Computed values

1. Bi6Cr2O15 (space group Ccc2), (100) slab, a half layer of O termination above O and O, from the bulk band edges: r2SCAN meta-GGA E_vac − E_CBM 4.34 eV
2. cubic zinc telluride, O replacing Te (O_Te): r2SCAN+rVV10 with HSE06 band edges acceptor ionization energy (0/−) 1.69 eV, trap depth E_c − E_t (0/−) 0.63 eV
3. Ni3Ti2Te3O16 (space group Cm): r2SCAN+U mean Ni Bader volume 9.1 Å^3, mean Ti Bader volume 7.6 Å^3, mean Te Bader volume 8.9 Å^3, mean O Bader volume 13.8 Å^3
4. Mg6RhBi2 (space group Immm): r2SCAN+rVV10 ΔH_f -0.25 eV/atom
5. Ta3O6N (space group Cm): r2SCAN+rVV10, averaged at 300 K average hole effective mass 3.43 m_0
6. BeCu2BrCl3 (space group Cm): GFN1-xTB (tight binding) minimum optical phonon frequency ω_min at the Γ point (imaginary modes negative) 65.70 cm-1
7. C8H7NTe2 (space group P21): r2SCAN+D3(BJ) cell volume per atom 13.1 Å³/atom
8. Cu3PSe4 (space group I-42m), Li on Cu's site, site 2a at 0 0 0, in the growth that favours it most: r2SCAN with HSE06 band edges formation energy with the Fermi level at midgap 0.08 eV
9. La8In2Sn (space group Immm): r2SCAN meta-GGA DOS(E_F) 0.97 per eV per atom
10. MgZn2Ge3As6 (space group C2), lattice fixed to that of Zn2CdGe3As6: DFT (PBEsol) minimum optical phonon frequency ω_min at the Γ point (imaginary modes negative) 63.50 cm-1
11. MoOs on amorphous ZrO2: r2SCAN with HSE06 band edges (remark: a learned potential made the glass; doubtful) Schottky barrier height for holes 3.747 eV
12. Te2O5 (space group P21): r2SCAN meta-GGA mean Te Bader volume 14.0 Å^3, mean O Bader volume 14.4 Å^3
13. Pd8Te (space group I4/mmm): r2SCAN meta-GGA imaginary dielectric function ε_2 (interband only) at 0.5 eV 112, imaginary dielectric function ε_2 (interband only) at 0.75 eV 92, imaginary dielectric function ε_2 (interband only) at 1 eV 62, imaginary dielectric function ε_2 (interband only) at 1.25 eV 44, imaginary dielectric function ε_2 (interband only) at 1.5 eV 31, imaginary dielectric function ε_2 (interband only) at 2 eV 18
14. HfCuGa (space group P63/mmc): r2SCAN meta-GGA volume-specific absorption cross-section σ_abs/V of a small sphere in H₂O (400–700 nm) 16 μm²/μm³, volume-specific absorption cross-section σ_abs/V of a small sphere in H₂O (700–1350 nm) 7.2 μm²/μm³
15. NaFeVSe3 (space group P21/m): r2SCAN meta-GGA DOS(E_F) 0.17 per eV per atom
16. NaLa3SiS7 (space group P63): r2SCAN meta-GGA energy above the hull (EAH) 0.0 meV per atom, E_coh 5.18 eV/atom, mass per unit volume 4.16 g cm⁻³
17. amorphous HfAl2O5, I on O's site, mean over sites: HSE06 hybrid DFT (remark: this method missed its lab check; a learned potential made the glass; only 2 of 6 sites gave a value) 0 → -1 charge transition level above the valence band top, atoms fixed in the relaxed structure of charge state 0 5.92 eV, vertical CTL (0 → -1) depth from the CBM -0.23 eV
18. Si6C5Ge (space group Pm), P substituting for C (site 5 of 5), 10% P: rMS-RPBEl density of electronic states g(E) within roughly 0.4 eV on either side of the Fermi level 0.116 states/eV per atom
19. InPO4 (011) with a Nb3Ge (100) overlayer: r2SCAN+rVV10 with HSE06 band edges (remark: this method failed a lab check: a barrier's change between two metals on one substrate) Schottky barrier height for electrons 1.11 eV, Schottky barrier height for holes 3.41 eV
20. Ba0.762Pb0.238TiO3 (space group P4mm), random alloy: r2SCAN meta-GGA average Ba–O nearest-neighbor distance 2.85 Å, average Pb–O nearest-neighbor distance 2.86 Å
21. Sb2Te (0001)/CuAl2 (101) interface, lattice match 3: r2SCAN+rVV10 ideal work of separation (W_sep) 0.908 J/m², shortest interfacial contact distance 2.52 Å, contact potential V_c -0.217 eV
22. Au8Ag3Ga2 (space group Cmmm), (110) slab, thickness t = 7.0 Å: r2SCAN meta-GGA E_surf 0.78 J/m²
23. Y2Ti2O7 (space group C2/m), at 300 K: r2SCAN meta-GGA lattice thermal conductivity κ_L 3.6 W/(m K), lattice thermal conductivity κ_pure of isotopically pure material 3.7 W/(m K), lattice thermal conductivity κ_L for 100 nm grains 2.8 W/(m K), lattice thermal diffusivity 1.7 mm²/s, constant-volume volumetric heat capacity ρc_v 2.14 MJ/(m³ K) [measured: Y2Ti2O7 (Fd-3m): thermal conductivity = 2.8 W/(m K) (single crystal, 295 K)]
24. Mg2SeS (space group R-3m), Al replacing Mg (Al_Mg): r2SCAN with HSE06 band edges trap level E_t − E_v (+/0) 2.66 eV, donor ionization energy (+/0) 0.24 eV, acceptor ionization energy (0/−) 2.75 eV, trap depth E_c − E_t (0/−) 0.14 eV
25. C5H5Ag2Cl2NS (space group P21/c): r2SCAN+rVV10 bulk modulus divided by modulus of rigidity 2.76, longitudinal sound velocity v_L 3.28 km s⁻¹, speed of sound (transverse waves) 1.62 km s⁻¹, average sound speed v_avg 1.82 km s⁻¹, Debye temp. 231 K, minimum phonon thermal conductivity 0.66 W/(m K)
26. HgF (space group I4/mmm), at 8 GPa: rVV10 minimum optical phonon frequency ω_min at the Γ point (imaginary modes negative) 43.02 cm-1
27. ZnAlAsS (space group R3m), at 600 K: r2SCAN meta-GGA frequency ω at which the normalized cumulative κ_L of 100 nm grains reaches 50% 73 cm-1, frequency ω at which the normalized cumulative κ_L of 100 nm grains reaches 90% 133 cm-1
28. alpha-bismuth tantalate: HSE06 hybrid DFT low-frequency dielectric constant 48.8 [measured: BiTaO4 (phase not stated): static permittivity = 43.5 (ceramic, at microwave frequency)]
29. Ge3Te4 (space group C2/m): HSE06 hybrid DFT calculated VBM–CBM gap 0.00 eV
30. La3SbN2 (space group Pmmn): HSE06 + SOC σ/τ (undoped, 300 K) 0.013 ×10¹⁸ per Ω m s, σ/τ (undoped, 600 K) 0.37 ×10¹⁸ per Ω m s, σ/τ (undoped, 900 K) 1.4 ×10¹⁸ per Ω m s
31. β-Ga2O3 (space group C2/m): DFT (PBEsol) minimum optical phonon frequency ω_min at the Γ point (imaginary modes negative) 105.7 cm-1, orientation-averaged phonon thermal conductivity at 300 K 16.40 W/(m K), average κ_L at 300 K (isotopically pure) 16.55 W/(m K) [measured: thermal conductivity = 21 W/(m K) (β)]
32. MgSn2O5 (space group Cmcm), Sn interstitial (Sn_i): HSE06 hybrid DFT (remark: further charges may be stable) trap level E_t − E_v (2+/+) 3.41 eV, trap depth E_c − E_t (2+/+) 0.19 eV, trap level E_t − E_v (+/0) 3.55 eV, donor ionization energy (+/0) 0.05 eV